Calculated properties

ThCo2B2 [I4/mmm] | PBE | crystal density: 9.73 g/cm³ | decomposition energy (negative if stable): -47 meV atom⁻¹ | cohesive energy Ec: 6.31 eV/atom | N(EF): 0.36 per eV per atom
Ag2TaNbO6 [R3], +3% biaxial strain in the (0001) plane | optB86b-vdW (remark: doubtful) | me*: 0.93 mₑ
RhO(OH) (rhodium oxyhydroxide) [Pca21] | r2SCAN+D4 | magnetic moment per atom: 0.00 μB per atom
GeS (germanium monosulfide) [R3m] | PBEsol | a: 3.759 Å | c: 9.415 Å
NdPb5Sb4 [R-3m] | r2SCAN+rVV10 | cell volume per atom: 32.7 Å3/atom
LiCuHfSe3 [Cmc21], gap: HSE06, wavelength: 589, thickness: 500 | an independent-particle absorption spectrum (PBE, shifted to HSE06's gap) | calculated absorption onset relative to the band gap: 0.02 eV | variation of the optical absorption onset with polarisation: 0.53 eV | absorption coefficient at 589 nm: 6.74 per μm | theoretical maximum solar cell efficiency for a film 500 nm thick: 32.2 % | index of refraction at 589 nm: 3.32 | refractive-index anisotropy at 589 nm: 0.431
GaI3O9 [P63], on the lattice of AlI3O9 | r²SCAN | static εr: 8.5
Mg2TaO3(BO3) [Cmcm] | r²SCAN | crystal density: 5.37 g/cm³ | decomposition energy (negative if stable): 104 meV atom⁻¹ | cohesive energy Ec: 6.36 eV/atom
TcSi [Pm-3m] | r²SCAN | crystal density: 8.18 g/cm³ | decomposition energy (negative if stable): 100 meV atom⁻¹ | cohesive energy Ec: 5.89 eV/atom | N(EF): 0.63 per eV per atom [measured: TcSi (P213): density 7.848 g/cm³ (X-ray)]
LiMg2Ni2Sb2 [R3m] | r²SCAN | ρ(300 K) for 8 nm × 8 nm wire from r2SCAN: 28.1 μΩ·cm
hafnon (hafnium silicate), at 3 GPa | PBEsol (remark: without LO-TO splitting) | highest phonon wavenumber at q = 0 (without LO–TO splitting): 1030 cm^-1 [measured: HfSiO4 (I41/amd) at ambient pressure: highest zone-centre phonon 1022 cm⁻¹ (powder, Raman spectroscopy)]
GeSb2STe3 [R3m], 2D slab, 1 layer | LDA | calculated Eg^dir: 0.447 eV
GeO, sheet | r²SCAN | valence band maximum below the vacuum level: 6.07 eV
Li2Ca2BeO4 [C2/m] | r²SCAN | cell volume per atom: 10.9 Å3/atom
NeP2 [P63/mmc] | HSE06 | calculated energy gap: 2.62 eV
GdTe2 (gadolinium ditelluride) [Pbcm] | r²SCAN | cell volume per atom: 32.2 Å3/atom